Calculated properties

- cubic Cs2F6Ge (Fm-3m): DFT (PBE) ρ 3.84 g/cc, formation energy ΔE_cp relative to the most competing phases -101 meV atom⁻¹, cohesive energy (E_coh) 4.11 eV per atom [experimental value: density = 4.1 g/cm³ (298 K)]
- monoclinic ClPtTe (C2/m): r²SCAN+D4 calculated band gap E_g 1.1 eV
- rhombohedral Y2Zn17 (R-3m): a learned potential, quasi-harmonic to first order, on a structure that the potential relaxed and DFT didn't direction-averaged linear CTE at 300 K (MLIP) 19.4 ppm/°C, MLIP-predicted mode-averaged Gruneisen parameter at T = 300 K 1.96, MLIP-predicted isochoric thermal pressure coefficient at 300 K 4.92 MPa/K, linear thermal expansion coefficient along the a axis at 300 K from a machine-learning potential 20.2 ppm/°C, b-axis CTE at 300 K (ML potential) 20.2 ppm/°C, thermal expansion coefficient along the c axis at 300 K from a machine-learned potential 18.0 ppm/°C
- CaAu2O4 (I41/a): DFT (PBE) E_form -1.1 eV per atom
- tetragonal AlLa2Lu (P4/mmm): r2SCAN meta-GGA formation energy ΔE_cp relative to the most competing phases 80 meV atom⁻¹, N(E_F) 0.91 per eV per atom
- cubic Cs2F6GaNa (Fm-3m): HSE06 hybrid DFT calculated band gap E_g 8.5 eV
- trigonal Al3NP2 (P3m1): DFT (PBEsol) elastic modulus C44 41.91 GPa, isotropic Poisson ratio (VRH) 0.299, Vickers hardness predicted by an empirical model 7.164 GPa, longitudinal wave velocity of the polycrystalline aggregate 8.014 km/s, v_t (polycrystal) 4.289 km/s, Debye temperature Θ_D from the average sound velocity 556.4 K
- rock-salt ILi: DFT (PBEsol) static ε_r 14 [experimental value: static permittivity = 16.904 (300 K)]
- monoclinic H2MgO2 (Cm): r²SCAN+rVV10 magnetic moment per atom 0.0 Bohr magnetons per atom
- orthorhombic Ga3Ni5Sn2 (Cmcm): r2SCAN meta-GGA E_form -0.3 eV per atom
- triclinic C2Ge3Si3Sn2 (P1), In replacing Sn (site 1 of 2), 1 in 6: r²SCAN+SOC (remark: doubtful: it includes the strain energy of another functional's geometry) substitution energy -0.2 eV
- Ruddlesden–Popper F4K2Ni: r²SCAN+rVV10 ρ 3.45 g/cc, formation energy ΔE_cp relative to the most competing phases -5 meV atom⁻¹, cohesive energy (E_coh) 4.24 eV per atom
- TaReTe4 (Pmma): DFT (PBE) ρ 8.44 g/cc, cohesive energy (E_coh) 4.48 eV per atom
- LuInI4 (C2/m): HSE06 hybrid DFT calculated E_g (direct) 2.27 eV
- orthorhombic As2Pd4Rb (Cmcm): a learned potential, which relaxed it where DFT didn't volume V from ML-potential-only geometry optimization 20.14 Å³ per atom, formation energy after relaxation with a machine-learned potential only -0.391 eV per atom, energy above the convex hull after relaxation with a machine-learned potential alone 63 meV atom⁻¹
- cubic Li4MnO8V (F-43m): r2SCAN meta-GGA magnetic moment per atom 0.0 Bohr magnetons per atom
- kesterite Ag2Se4SiZn: MACE-MPA-0 (machine-learned potential) Hill shear modulus 13.56 GPa, Young's modulus E in the Hill approximation 37.26 GPa, elastic modulus C11 69.68 GPa, elastic modulus C12 45.87 GPa, elastic modulus C13 41.73 GPa, elastic modulus C33 52.83 GPa
- LiNiRh2 (Imm2): PBEsol+DMFT at 600 K with a fixed double counting, paramagnetic band gap of the paramagnetic state from DMFT 0.0 eV, m*/m_band (DMFT) 1.5, electronic specific heat coefficient γ per formula unit from dynamical mean-field theory 16.0 mJ/(mol K²), maximum root-mean-square z component of the instantaneous local moment in DMFT 1.25 μB, max. long-lived local moment m_z (DMFT, PM phase) 0.2 μB
- cubic BiRhSm (F-43m): DFT (PBE) (remark: 4f moments left out) magnetic moment per atom 0.0 Bohr magnetons per atom
- Zr2TiW3 (Cmcm): DFT (PBE) ρ 11.60 g/cc, formation energy ΔE_cp relative to the most competing phases 20 meV atom⁻¹, cohesive energy (E_coh) 7.23 eV per atom, N(E_F) 0.97 per eV per atom
- P-doped (10^17.62 cm⁻³) ZnTe alloyed with 11% ZnSe and grown at 1000 °C with an anion share of 0.27: VASP (PBEsol) log10 p (cm^-3) 18.35, acceptor binding energy 0.0515 eV, log₁₀ of the solubility C_sol in cm⁻³ 20.22, solute supersaturation Δμ -1.08 eV
- 2H delafossite AlAuO2(10-10) surface, against: TiO2: r2SCAN meta-GGA surface semi-local DFT ionization potential (IP) 5.16 eV, surface electron affinity (semilocal DFT) 4.17 eV
- rhombohedral C5La2Zr4 (R-3m): r2SCAN meta-GGA ρ 6.42 g/cc, formation energy ΔE_cp relative to the most competing phases 65 meV atom⁻¹, cohesive energy (E_coh) 6.97 eV per atom, N(E_F) 0.21 per eV per atom
- Y2PtZn (Fm-3m): DFT (PBEsol) magnetic moment per atom 0.0 Bohr magnetons per atom
- monoclinic OsPS (P2_1/c): DFT (PBE) E_form -0.5 eV per atom
- rhombohedral In2SSe2 (R3m): r²SCAN+rVV10 magnetic moment per atom 0.0 Bohr magnetons per atom
- tetragonal Bi2NaRb (P4/mmm): r²SCAN+rVV10 minimum principal-axis plasma energy ħω_p,min 1.60 eV, α_sol (flat surface) 30 %, LSPR quality factor −ε′/ε″ (λ = 555 nm) 5.52, optical reflectance for 555 nm light 71 %, polarization contrast in reflectance at 555 nm 73 points
- rhombohedral GdRbS2 (R-3m): r²SCAN+rVV10 largest atom-resolved magnetic moment 6.97 μB, μ_0M 0.00 T, FM stabilisation energy against the most favourable competing order -2 meV per magnetic atom
- B2 AlIr: r2SCAN meta-GGA ρ 13.58 g/cc, cohesive energy (E_coh) 6.40 eV per atom, N(E_F) 0.184 per eV per atom [experimental value: density = 13.709 g/cm³ (X-ray)]
- orthorhombic GeLaRh(100) surface (Pnma): r2SCAN meta-GGA workfunction 3.2 eV
- chalcopyrite CdGeP2 (I-42d), start: r²SCAN: derived from G0W0 from r²SCAN calculated absolute difference between the G0W0 band gap and 1.7 eV 0.05 eV
- orthorhombic RhY (Pnma): r2SCAN meta-GGA E_form -0.8 eV per atom [experimental value: RhY (Pm-3m): formation enthalpy = -152.2 kJ/mol, or -0.7887 eV/atom (powder, direct synthesis calorimetry at 1473 K)]